Formula, Space group, Case, Functional, Result, experiment
Ca4 Ir1 Pt1, C2/c, -, r²SCAN, hyperbolic bandwidth 0.00 eV; average imaginary part of the interband relative permittivity (800–2500 nm) 29, -
K2 O4 W1, C2/m, -, MS2, cell volume per atom 18.4 A^3/atom, volume = 18.36 Å³/atom (diffraction)
Ag3 In2 Y1, C2/m, -, r²SCAN, DOS at the Fermi level 0.39 per eV per atom, -
TiVInC, P-3m1, "Sn substituting for In, 1 in 8", r2SCAN+rVV10, energy of substitution -0.01 eV, -
Au2 Ga3 Y1, C2/m, -, r²SCAN, colour parameter L* 81; CIELAB a* 0.00; CIE b* -1; chroma in the CIE L*a*b* colour space 1, -
Al9 Nb4 Ni1 Ru2, P4mm, -, PBEsol, cell volume per atom 15.0 A^3/atom, -
P4 V1 (001) surface, C2/c, "2 P termination above V, from the bulk band edges", r²SCAN, surface IP 5.22 eV, -
Ga3 Rh2 Zr2, C2/m, -, r²SCAN, R at λ = 450 nm 45 %; R at λ = 550 nm 47 %; R at λ = 633 nm 52 %; R at λ = 650 nm 54 %, -